First-principles data

formula & symmetry & method & result & experiment \\
\hline
Ca$_{2}$Pd$_{2}$Au$_{5}$In & No. 127 & DFT (r2SCAN) & ħω_p (intraband, unscreened) 4.76 eV; smallest principal Drude plasma energy ħω_p 4.52 eV; lowest plasmon energy 10.28 eV; localised surface plasmon Q factor (−ε$_{1}$/ε$_{2}$) for 633 nm light 0.98; solar absorptance at zero transmittance 31 %; visible light transmission (VLT) through a 10 nm film 38 % & - \\
CrFeAs & P-62m & DFT (r2SCAN) & ħω_p (intraband, unscreened) 1.97 eV; lowest plasmon energy 19.47 eV; solar absorptance at zero transmittance 53 %; visible light transmission (VLT) through a 10 nm film 28 %; spectral extent of optical hyperbolicity 0.00 eV; mean imaginary dielectric constant ε₂ due to interband transitions at wavelengths of 800 to 2500 nm 22 & plasma energy 0.879 eV (along c, 6 K, reflectance) \\
La$_{2}$CoGaC & No. 123 & DFT (r2SCAN) & ħω_p (intraband, unscreened) 2.61 eV; smallest principal Drude plasma energy ħω_p 2.41 eV; lowest plasmon energy 13.17 eV; localised surface plasmon Q factor (−ε$_{1}$/ε$_{2}$) for 633 nm light 0.45; solar absorptance at zero transmittance 40 %; visible light transmission (VLT) through a 10 nm film 31 % & - \\
Zr$_{6}$CN$_{2}$ & No. 162 & DFT (r2SCAN) & ħω_p (intraband, unscreened) 3.08 eV; lowest plasmon energy 16.17 eV; solar absorptance at zero transmittance 51 %; visible light transmission (VLT) through a 10 nm film 32 %; spectral extent of optical hyperbolicity 0.00 eV; mean imaginary dielectric constant ε₂ due to interband transitions at wavelengths of 800 to 2500 nm 23 & - \\
Ni$_{2}$VGa & No. 139 & DFT (r2SCAN) & ħω_p (intraband, unscreened) 3.03 eV; smallest principal Drude plasma energy ħω_p 2.40 eV; lowest plasmon energy 16.63 eV; solar absorptance at zero transmittance 45 %; visible light transmission (VLT) through a 10 nm film 18 %; spectral extent of optical hyperbolicity 0.00 eV & - \\
SrLa$_{3}$Ru & No. 65 & DFT (r2SCAN) & ħω_p (intraband, unscreened) 2.32 eV; smallest principal Drude plasma energy ħω_p 2.17 eV; lowest plasmon energy 9.52 eV; localised surface plasmon Q factor (−ε$_{1}$/ε$_{2}$) for 633 nm light 0.07; solar absorptance at zero transmittance 43 %; visible light transmission (VLT) through a 10 nm film 28 % & - \\
VMnP & No. 189 & DFT (r2SCAN) & ħω_p (intraband, unscreened) 2.20 eV; lowest plasmon energy 22.27 eV; localised surface plasmon Q factor (−ε$_{1}$/ε$_{2}$) for 633 nm light 0.09; solar absorptance at zero transmittance 40 %; visible light transmission (VLT) through a 10 nm film 20 %; mean imaginary dielectric constant ε₂ due to interband transitions at wavelengths of 800 to 2500 nm 49 & - \\
Fe2Si2U & I4/mmm & DFT (r2SCAN) & ħω_p (intraband, unscreened) 3.63 eV; smallest principal Drude plasma energy ħω_p 3.31 eV; lowest plasmon energy 17.11 eV; solar absorptance at zero transmittance 46 %; visible light transmission (VLT) through a 10 nm film 26 %; spectral extent of optical hyperbolicity 0.00 eV & - \\
Ti$_{4}$Nb$_{3}$In & No. 123 & DFT (r2SCAN) & ħω_p (intraband, unscreened) 3.17 eV; smallest principal Drude plasma energy ħω_p 3.10 eV; lowest plasmon energy 18.17 eV; localised surface plasmon Q factor (−ε$_{1}$/ε$_{2}$) for 633 nm light 0.30; solar absorptance at zero transmittance 36 %; visible light transmission (VLT) through a 10 nm film 25 % & - \\
Pd$_{5}$AgZn$_{4}$ & No. 123 & DFT (r2SCAN) & ħω_p (intraband, unscreened) 6.82 eV; smallest principal Drude plasma energy ħω_p 6.26 eV; localised surface plasmon Q factor (−ε$_{1}$/ε$_{2}$) for 633 nm light 0.60; solar absorptance at zero transmittance 32 %; visible light transmission (VLT) through a 10 nm film 34 %; spectral extent of optical hyperbolicity 0.00 eV & - \\
Ti$_{4}$InGaN$_{2}$ & No. 187 & DFT (r2SCAN) & ħω_p (intraband, unscreened) 3.26 eV; smallest principal Drude plasma energy ħω_p 2.48 eV; lowest plasmon energy 14.77 eV; solar absorptance at zero transmittance 46 %; visible light transmission (VLT) through a 10 nm film 20 %; spectral extent of optical hyperbolicity 0.00 eV & - \\
SrPdCu$_{2}$Ga$_{4}$ & No. 166 & DFT (r2SCAN) & ħω_p (intraband, unscreened) 5.48 eV; smallest principal Drude plasma energy ħω_p 1.78 eV; lowest plasmon energy 13.06 eV; localised surface plasmon Q factor (−ε$_{1}$/ε$_{2}$) for 633 nm light 0.29; solar absorptance at zero transmittance 36 %; visible light transmission (VLT) through a 10 nm film 33 % & - \\
γ-CuTi-type ZrAg & - & DFT (r2SCAN) & ħω_p (intraband, unscreened) 4.48 eV; smallest principal Drude plasma energy ħω_p 4.19 eV; lowest plasmon energy 12.72 eV; solar absorptance at zero transmittance 43 %; visible light transmission (VLT) through a 10 nm film 17 %; spectral extent of optical hyperbolicity 0.00 eV & - \\
Ba$_{3}$Ag$_{9}$Zn$_{2}$ & No. 71 & DFT (r2SCAN) & ħω_p (intraband, unscreened) 3.63 eV; smallest principal Drude plasma energy ħω_p 2.66 eV; lowest plasmon energy 7.45 eV; localised surface plasmon Q factor (−ε$_{1}$/ε$_{2}$) for 633 nm light 0.82; solar absorptance at zero transmittance 33 %; visible light transmission (VLT) through a 10 nm film 38 % & - \\
Y$_{2}$Cu$_{4}$InGa$_{3}$ & No. 115 & DFT (r2SCAN) & ħω_p (intraband, unscreened) 5.77 eV; smallest principal Drude plasma energy ħω_p 5.41 eV; lowest plasmon energy 13.49 eV; localised surface plasmon Q factor (−ε$_{1}$/ε$_{2}$) for 633 nm light 0.89; solar absorptance at zero transmittance 35 %; visible light transmission (VLT) through a 10 nm film 42 % & - \\
Y$_{3}$Pd$_{4}$Sn$_{4}$ & No. 71 & DFT (r2SCAN) & ħω_p (intraband, unscreened) 3.07 eV; smallest principal Drude plasma energy ħω_p 2.97 eV; lowest plasmon energy 13.36 eV; solar absorptance at zero transmittance 50 %; visible light transmission (VLT) through a 10 nm film 28 %; spectral extent of optical hyperbolicity 0.00 eV & - \\
Y$_{2}$PtZn$_{16}$ & No. 160 & DFT (r2SCAN) & ħω_p (intraband, unscreened) 3.54 eV; smallest principal Drude plasma energy ħω_p 3.36 eV; lowest plasmon energy 13.27 eV; localised surface plasmon Q factor (−ε$_{1}$/ε$_{2}$) for 633 nm light 0.23; solar absorptance at zero transmittance 34 %; visible light transmission (VLT) through a 10 nm film 22 % & - \\
Sc5PtAg4 & P4/mmm & DFT (r2SCAN) & ħω_p (intraband, unscreened) 4.97 eV; smallest principal Drude plasma energy ħω_p 4.36 eV; lowest plasmon energy 11.34 eV; localised surface plasmon Q factor (−ε$_{1}$/ε$_{2}$) for 633 nm light 0.44; solar absorptance at zero transmittance 40 %; visible light transmission (VLT) through a 10 nm film 54 % & - \\
Mg$_{2}$CoGa$_{8}$ & No. 123 & DFT (r2SCAN) & ħω_p (intraband, unscreened) 6.30 eV; smallest principal Drude plasma energy ħω_p 5.36 eV; lowest plasmon energy 14.16 eV; localised surface plasmon Q factor (−ε$_{1}$/ε$_{2}$) for 633 nm light 0.58; solar absorptance at zero transmittance 23 %; visible light transmission (VLT) through a 10 nm film 10 % & - \\
FeCoB$_{2}$ & No. 31 & DFT (r2SCAN) & ħω_p (intraband, unscreened) 2.97 eV; smallest principal Drude plasma energy ħω_p 2.83 eV; localised surface plasmon Q factor (−ε$_{1}$/ε$_{2}$) for 633 nm light 0.02; solar absorptance at zero transmittance 43 %; visible light transmission (VLT) through a 10 nm film 21 %; spectral extent of optical hyperbolicity 0.00 eV & - \\
Zr6Zn23 & Fm-3m & DFT (r2SCAN) & ħω_p (intraband, unscreened) 2.47 eV; lowest plasmon energy 14.37 eV; solar absorptance at zero transmittance 41 %; visible light transmission (VLT) through a 10 nm film 17 %; mean imaginary dielectric constant ε₂ due to interband transitions at wavelengths of 800 to 2500 nm 42 & - \\
CuNb4Se8 & C2/m & r²SCAN+rVV10 & ħω_p (intraband, unscreened) 2.10 eV; smallest principal Drude plasma energy ħω_p 0.89 eV; lowest plasmon energy 20.77 eV; solar absorptance at zero transmittance 65 %; visible light transmission (VLT) through a 10 nm film 38 %; spectral extent of optical hyperbolicity 0.00 eV & - \\
NiPd & No. 166 & DFT (r2SCAN) & ħω_p (intraband, unscreened) 6.38 eV; smallest principal Drude plasma energy ħω_p 5.55 eV; localised surface plasmon Q factor (−ε$_{1}$/ε$_{2}$) for 633 nm light 0.72; solar absorptance at zero transmittance 29 %; visible light transmission (VLT) through a 10 nm film 20 %; spectral extent of optical hyperbolicity 0.00 eV & - \\
TbNiIn & No. 189 & DFT (r2SCAN) & ħω_p (intraband, unscreened) 3.67 eV; smallest principal Drude plasma energy ħω_p 2.99 eV; lowest plasmon energy 13.86 eV; solar absorptance at zero transmittance 44 %; visible light transmission (VLT) through a 10 nm film 22 %; spectral extent of optical hyperbolicity 0.00 eV & - \\
TaNb5Mo6 & Immm & DFT (r2SCAN) & ħω_p (intraband, unscreened) 7.96 eV; smallest principal Drude plasma energy ħω_p 7.72 eV; lowest plasmon energy 11.01 eV; localised surface plasmon Q factor (−ε$_{1}$/ε$_{2}$) for 633 nm light 0.17; solar absorptance at zero transmittance 32 %; visible light transmission (VLT) through a 10 nm film 21 % & - \\
La$_{2}$Pd$_{4}$Ga$_{3}$Bi & No. 115 & DFT (r2SCAN) & ħω_p (intraband, unscreened) 3.95 eV; smallest principal Drude plasma energy ħω_p 2.12 eV; lowest plasmon energy 12.51 eV; localised surface plasmon Q factor (−ε$_{1}$/ε$_{2}$) for 633 nm light 0.67; solar absorptance at zero transmittance 37 %; visible light transmission (VLT) through a 10 nm film 37 % & - \\
Mg$_{4}$In & No. 87 & DFT (r2SCAN) & ħω_p (intraband, unscreened) 7.39 eV; smallest principal Drude plasma energy ħω_p 7.32 eV; lowest plasmon energy 11.39 eV; localised surface plasmon Q factor (−ε$_{1}$/ε$_{2}$) for 633 nm light 2.4; solar absorptance at zero transmittance 13 %; visible light transmission (VLT) through a 10 nm film 19 % & - \\
Ta$_{2}$NbMo$_{5}$ & No. 139 & DFT (r2SCAN) & ħω_p (intraband, unscreened) 7.55 eV; smallest principal Drude plasma energy ħω_p 7.34 eV; lowest plasmon energy 11.36 eV; localised surface plasmon Q factor (−ε$_{1}$/ε$_{2}$) for 633 nm light 0.16; solar absorptance at zero transmittance 34 %; visible light transmission (VLT) through a 10 nm film 20 % & - \\
Zr$_{4}$AgIn & No. 65 & DFT (r2SCAN) & ħω_p (intraband, unscreened) 3.76 eV; smallest principal Drude plasma energy ħω_p 3.22 eV; lowest plasmon energy 13.03 eV; localised surface plasmon Q factor (−ε$_{1}$/ε$_{2}$) for 633 nm light 0.04; solar absorptance at zero transmittance 40 %; visible light transmission (VLT) through a 10 nm film 23 % & - \\
Pt$_{5}$CdP & No. 123 & DFT (r2SCAN) & ħω_p (intraband, unscreened) 4.40 eV; smallest principal Drude plasma energy ħω_p 4.29 eV; localised surface plasmon Q factor (−ε$_{1}$/ε$_{2}$) for 633 nm light 0.03; solar absorptance at zero transmittance 38 %; visible light transmission (VLT) through a 10 nm film 16 %; mean imaginary dielectric constant ε₂ due to interband transitions at wavelengths of 800 to 2500 nm 42 & - \\
LaPd$_{2}$Au$_{3}$ & No. 191 & DFT (r2SCAN) & ħω_p (intraband, unscreened) 3.48 eV; smallest principal Drude plasma energy ħω_p 3.34 eV; lowest plasmon energy 21.66 eV; localised surface plasmon Q factor (−ε$_{1}$/ε$_{2}$) for 633 nm light 0.14; solar absorptance at zero transmittance 36 %; visible light transmission (VLT) through a 10 nm film 25 % & - \\
ScMgPt$_{2}$ & No. 65 & DFT (r2SCAN) & ħω_p (intraband, unscreened) 6.35 eV; smallest principal Drude plasma energy ħω_p 3.30 eV; lowest plasmon energy 11.41 eV; localised surface plasmon Q factor (−ε$_{1}$/ε$_{2}$) for 633 nm light 0.87; solar absorptance at zero transmittance 30 %; visible light transmission (VLT) through a 10 nm film 37 % & - \\